Calculated properties

* palladium: r²SCAN middle principal plasma frequency normalised by the highest 1, solar absorptance α_s (flat surface) 24 %, T_vis (daylight, 200 nm thick film) 0.00 %, localised surface plasmon Q factor (−ε_1/ε_2) for 555 nm light 0.85, spectral reflectance at 555 nm 70 %, difference in reflectivity between polarization directions at a wavelength of 555 nm 0 points
* Ga6Gd (P4/nbm): r²SCAN Fermi-level DOS projected onto Gd 5d orbitals (per eV per Gd atom) 0.25, Fermi-level DOS projected onto Gd 4f orbitals (per eV per Gd atom) 0.039, Fermi-level DOS projected onto Ga 4s orbitals (per eV per Ga atom) 0.028, Fermi-level DOS projected onto Ga 4p orbitals (per eV per Ga atom) 0.079
* Ge2Sb2Y5 (Cmce): r²SCAN+rVV10 mean Bader atomic volume of yttrium 17.2 Å3, mean Bader atomic volume of germanium 32.6 Å3, mean Bader atomic volume of antimony 42.4 Å3
* BaCuSrZn (R3m): SevenNet-l3i5 (machine-learned potential) (remark: without LO-TO splitting) highest Γ-point phonon frequency 182 1/cm
* FMg2N (I4_1/amd), free carriers (electrons): r²SCAN + spin-orbit coupling S (600 K, doping 1e+18 cm⁻³) -434 μV K⁻¹, S (600 K, doping 1e+19 cm⁻³) -241 μV K⁻¹, S (600 K, doping 1e+20 cm⁻³) -86 μV K⁻¹
* Pt2Mo-type MoNi2, (001) biaxial strain, ε = -3%: PET-OMAD-S (machine-learned potential) min. optical phonon freq. at Γ (imag. as negative) 187.9 1/cm
* CdMg3Te4 (P-43m), p-type conduction: r²SCAN + spin-orbit coupling S (300 K, doping 1e+18 cm⁻³) 535 μV K⁻¹, S (300 K, doping 1e+19 cm⁻³) 338 μV K⁻¹, S (300 K, doping 1e+20 cm⁻³) 156 μV K⁻¹, S (300 K, doping 1e+21 cm⁻³) 48 μV K⁻¹
* Bi2Cs2NpS6 (C2/m): r²SCAN+rVV10 valence-band separation E_v1 − E_v2 within the VBM spin channel 0.07 eV
* MgPt5Si (P4/mmm): r²SCAN bulk modulus B_0 211 GPa
* CaZnMn(AsO4)2(OH)·H2O (P1): r²SCAN+U largest sphere-integrated spin magnetic moment 3.34 μB
* CuGeO3 (R-3), at 600 K: r²SCAN median mean free path of heat-carrying phonons 16 nm, median group velocity of heat-carrying phonons 2.6 km/s, median phonon lifetime (heat-carrying modes) 5.7 ps
* SrPt4Ga2 (P42/mnm): r²SCAN absorptive part ε_2 of the interband dielectric function averaged from 800 to 2500 nm 22
* NbSe8TaY2 (C2): r²SCAN min. optical phonon freq. at Γ (imag. as negative) 58.79 1/cm
* As2CsPaSc2Te2 (R-3m): r²SCAN (remark: the magnetic order is undecided) net magnetization 0.17 μB per atom
* rock-salt calcium telluride, treated as non-magnetic: r²SCAN volume per atom 32.5 A^3/atom [observed: CaTe (Fm-3m): volume = 31.93 Å³/atom (diffraction)]
* B2Co2Gd (I4/mmm): r²SCAN reflectivity for light of wavelength 450 nm 40 %, reflectivity for light of wavelength 550 nm 46 %, reflectivity for light of wavelength 633 nm 48 %, reflectivity for light of wavelength 650 nm 49 %
* CoSb2-type iridium pernitride: r²SCAN net magnetization 0.00 μB per atom
* Mg3Ag5In (P63/mcm): r²SCAN Fermi-level density of states 0.24 per eV per atom
* C21H14N2OS (P-1): r²SCAN + spin-orbit coupling valence-band spin splitting 0.00 meV, valence-band spin-splitting coefficient α 0.00 eV Å, SOC-induced conduction-band spin splitting 0.00 meV, spin-splitting parameter α of the conduction band 0.00 eV Å
* Se2Ti9 (Pbam): r²SCAN bulk modulus B_0 117 GPa
* IrSiZr2 (P2_1/m): r²SCAN interband part of Im ε(ω) at a photon energy of 3 eV 12, interband part of Im ε(ω) at a photon energy of 5 eV 10
* AlAuTe2 (Cc): r²SCAN+rVV10 slope of E_g versus pressure -261 meV/GPa, calculated dE_g/d ln V 3.99 eV, calculated dE_g^dir/d ln V 3.99 eV, bulk modulus 15.3 GPa
* DyP (Fm-3m), holes: HSE06 S (900 K, doping 1e+18 cm⁻³) -13 μV K⁻¹, S (900 K, doping 1e+19 cm⁻³) -12 μV K⁻¹, S (900 K, doping 1e+20 cm⁻³) -7 μV K⁻¹, S (900 K, doping 1e+21 cm⁻³) 39 μV K⁻¹
* Sb2SiZn (I-42d): HSE06 + spin-orbit coupling intrinsic carrier conc. (T = 600 K) 1.8e+15 cm⁻³, intrinsic carrier conc. (T = 900 K) 1.1e+17 cm⁻³